Computed values

HgZnTe2 (P3m1) | r2SCAN | atomic volume: 31.8 Å³/atom
alpha-gallium, under an applied pressure of 5 GPa | r2SCAN | lowest q = 0 optical phonon frequency ν_opt (minus sign if imaginary): 77.13 cm^-1
rock salt cesium iodide | r2SCAN+rVV10 | calculated direct band gap: 4.45 eV [experimental value: CsI (Pm-3m): band gap 6.2 eV]
iron (Fm-3m) | PBEsol (remark: doubtful) | elastic stiffness c44: 266.0 GPa | Poisson's ratio (Voigt–Reuss–Hill average): 0.253 | longitudinal sound velocity vl (polycrystalline): 7.798 km s⁻¹ | speed of sound (shear waves, polycrystal): 4.487 km s⁻¹ | Debye temperature from elastic constants: 691.9 K [experimental value: Fe (Im-3m): longitudinal speed of sound 5.96 km/s (bulk (plate) velocity), transverse speed of sound 3220 m/s, Debye temperature 464 K (single crystal, from elastic constants, from literature single-crystal elastic constants); Fe (bcc, Im-3m): Poisson's ratio 0.291]
Na3LiPd2H9 (P-3m1) | r2SCAN | magnetization M: 0.00 Bohr magnetons per atom
B2AsSb (R3m), under an applied pressure of 4 GPa | LDA | me*: 0.30 m₀
LiI (Fm-3m) | HSE06 | calculated band gap Eg: 5.24 eV [experimental value: band gap 6.1 eV (rock salt, mostly low-temperature values)]
monoclinic rubidium tantalate (C2/m) | r2SCAN | mass density: 6.27 g/cm^3 | decomposition energy (negative if stable): -30 meV atom⁻¹ | energy of cohesion: 6.30 eV/atom
ScSiSe3 (R-3) | HSE06 | calculated band gap Eg: 2.03 eV
LiCa2RhN2 (Pmmm) | r2SCAN | mass density: 3.72 g/cm^3 | energy of cohesion: 4.19 eV/atom | DOS(EF): 0.16 per eV per atom
NbSiAs (P4/nmm), pair: As Si | a learned potential | lowest antisite-pair formation energy from a machine-learning interatomic potential: 1.03 eV | ΔE of the lowest-energy competing ordering in a small cell (machine-learning potential): 190 meV atom⁻¹
ScCo4Zn (F-43m) | r2SCAN | mass density: 7.44 g/cm^3 | energy of cohesion: 4.23 eV/atom | DOS(EF): 0.981 per eV per atom
PdNi4 (C2/m) | SevenNet-0 (machine-learned potential) | E_f: 0.06 eV/atom
GeSiO4 (C222_1) | PBE+D3 | calculated band gap Eg: 3.94 eV
ZrO2 (Pca21), (100) surface, 5.3 Å film | PBE | conduction band minimum below the vacuum level: 3.42 eV [experimental value: ZrO2 (phase not stated): surface electron affinity 2.5 eV]
NaN3 (R-3m), +1% uniaxial strain along [11-20] | HSE06@PBE | calculated Eg^dir: 5.763 eV